ZnH14C4P2O8 (C2/c, Z = 4, 150 K, diffraction) by measurement -> volume of the conventional unit cell 1150 Å³
Ba3Ti3B2O12 (P-62m, 20 atoms per cell, diffraction) by measurement -> volume of the conventional unit cell 260.6 Å³
Tb (hcp, P63/mmc, 2 atoms per cell, 293 K) by measurement -> volume of the conventional unit cell 63.41 Å³
AlB2 (hexagonal, P6/mmm, 3 atoms per cell) by measurement -> volume of the conventional unit cell 25.42 Å³
Li3NbO4 (C2/m, Z = 2, 20 K, diffraction) by measurement -> volume of the conventional unit cell 150.2 Å³
Gd2C3 (body-centred cubic, I-43d, 40 atoms per cell) by measurement -> volume of the conventional unit cell 576.3 Å³
Cs3Bi2Br9 (P-3m1, 14 atoms per cell, X-ray diffraction) by measurement -> volume of the conventional unit cell 543.1 Å³
Co2HfSn (Fm-3m, 16 atoms per cell, 298 K) by measurement -> volume of the conventional unit cell 240.4 Å³
Ce2S3 (Pnma, Z = 4, diffraction) by measurement -> volume of the conventional unit cell 485.3 Å³
TiCl3 (α, R-3, hexagonal axes, 24 atoms per cell) by measurement -> volume of the conventional unit cell 568.7 Å³
Eu2B4Rh5 (Fmmm, 44 atoms per cell, diffraction) by measurement -> volume of the conventional unit cell 611.8 Å³
LiMn2O4 (Fd-3m, Z = 8, diffraction) by measurement -> volume of the conventional unit cell 560.3 Å³
C9H7BrCuN3O2 (P-1, 46 atoms per cell, 298 K, diffraction) by measurement -> volume of the conventional unit cell 521 Å³
CdAu (P3, 18 atoms per cell, diffraction) by measurement -> volume of the conventional unit cell 328.8 Å³
C6H10ON2Cl2 (P-1, Z = 2, 190 K, diffraction) by measurement -> volume of the conventional unit cell 422.1 Å³
BaTiO3 (cubic, Pm-3m, 5 atoms per cell, above 120 C) by measurement -> volume of the conventional unit cell 64.44 Å³
Cs2Ta6TiO18 (P-3m1, 27 atoms per cell, X-ray powder diffraction) by measurement -> volume of the conventional unit cell 402.2 Å³
MgTi2O4 (spinel, Fd-3m, Z = 8, powder) by measurement -> volume of the conventional unit cell 608.5 Å³
C8H4INO (P21/c, Z = 4, 273 K, diffraction) by measurement -> volume of the conventional unit cell 735 Å³
La3InCoS7 (P63, 24 atoms per cell, X-ray diffraction) by measurement -> volume of the conventional unit cell 557.8 Å³
C12H26Cl2N2O4Pd (P-1, Z = 1, 100 K, diffraction) by measurement -> volume of the conventional unit cell 398.1 Å³
UN (B1, Fm-3m, 8 atoms per cell) by measurement -> volume of the conventional unit cell 116.7 Å³
Na6Si2Se7 (C2/c, Z = 4, diffraction) by measurement -> volume of the conventional unit cell 1548 Å³
Ba2YReO6 (Fm-3m, Z = 4) by measurement -> volume of the conventional unit cell 586.8 Å³
TbH3(CO2)3 (R3m, hexagonal axes, Z = 3, powder X-ray diffraction) by measurement -> volume of the conventional unit cell 374.4 Å³
KAlSi2O6 (leucite, tetragonal, I41/a, 160 atoms per cell, 298 K, approximate) by measurement -> volume of the conventional unit cell 2315 Å³
Co (ε (β-Mn type), P4132, 20 atoms per cell) by measurement -> volume of the conventional unit cell 226.6 Å³
Mg4As6Ir7 (Im-3m, 34 atoms per cell, diffraction) by measurement -> volume of the conventional unit cell 527.9 Å³
Al2Mn3(SiO4)3 (spessartite (garnet, S1_4), Ia-3d, 160 atoms per cell) by measurement -> volume of the conventional unit cell 1561 Å³
NaAl11O17 (β-alumina, P63/mmc, 58 atoms per cell) by measurement -> volume of the conventional unit cell 609.7 Å³
Be4TeO7 (cubic, F-43m, 48 atoms per cell, neutron powder diffraction) by measurement -> volume of the conventional unit cell 435 Å³
NiS2 (pyrite, Pa-3, Z = 4) by measurement -> volume of the conventional unit cell 183 Å³